Computed values

Q: What does r2SCAN+rVV10 give for Na$_{2}$SiO$_{3}$ (sodium metasilicate) (space group Cmc2$_{1}$)?
A: The min ω$_{opt}$(Γ) is 140 1/cm and the ω$_{max}$(Γ) with LO–TO splitting is 1111 1/cm.

Task: estimate the r2SCAN+rVV10 result for Co4Th4Ba (space group #59).
Answer: D$_{calc}$ 10.13 g cm⁻³, energy relative to the most stable decomposition products 53 meV/atom, E$_{coh}$ per atom 5.38 eV per atom and electronic DOS g(E$_{F}$) 0.77 per eV per atom

Task: estimate the a learned potential, quasi-harmonic to first order, on a structure that the potential relaxed and DFT didn't result for Mg2TiIr5B2 (space group P4/mbm).
Answer: average linear thermal expansion coefficient at room temperature (machine-learning potential) 7.2 10⁻⁶/K, average coefficient of linear thermal expansion between 300 and 1000 K from a machine-learned interatomic potential 7.9 10⁻⁶/K, Grüneisen γ (300 K, ML potential) 1.82, thermal pressure coefficient αK_T at room temperature (MLIP) 4.96 MPa/K, lattice thermal expansion coefficient (1/a)(da/dT) at room temperature with an ML potential 7.2 10⁻⁶/K and coefficient of thermal expansion in the b direction at room temperature calculated with a machine learning interatomic potential 7.2 10⁻⁶/K

Q: What does HSEsol give for AgBiSn$_{2}$Se$_{4}$ (space group Cm)?
A: The net magnetic moment μ is 0.00 Bohr magnetons per atom.

Task: estimate the r2SCAN+rVV10 result for Sr$_{2}$SnSe$_{3}$ (space group Imm2).
Answer: mean atomic volume 29.7 A^3/atom

Q: What does PBE give for the (11$\bar{2}$0) NiAs-type IrSn surface?
A: The E$_{vac}$ − E$_{F}$ is 4.65 eV.

Q: What does r2SCAN give for Li$_{2}$Ca$_{3}$ (space group I4/mmm)?
A: The formation energy is 0.08 eV per atom.

Q: What does r2SCAN+rVV10 give for LuOF (space group P21/c)?
A: The D$_{calc}$ is 8.83 g cm⁻³, the energy relative to the most stable decomposition products is -14 meV/atom and the E$_{coh}$ per atom is 6.97 eV per atom.

Q: What does r2SCAN give for Na2CaSiO4 (space group Pc)?
A: The D$_{calc}$ is 2.61 g cm⁻³, the energy relative to the most stable decomposition products is 35 meV/atom and the E$_{coh}$ per atom is 5.23 eV per atom.
Experiment gives Na2CaSiO4 (isometric, P213) a density of 2.79 g/cm³.

Q: What does PBE give for Lu$_{3}$NiOs$_{5}$ (space group R$\bar{3}$m)?
A: The formation energy is -0.35 eV per atom.

Q: What does r2SCAN give for Ti$_{2}$CO (space group R$\bar{3}$m)?
A: The formation energy is -1.96 eV per atom.

Q: What does PBEsol give for Ca$_{3}$NSb (space group Pm$\bar{3}$m) ((111) biaxial strain, ε = -1%)?
A: The mean atomic volume is 21.9 A^3/atom.
As measured, unstrained Ca3NSb (Pm-3m) has a volume of 22.87 Å³/atom (diffraction).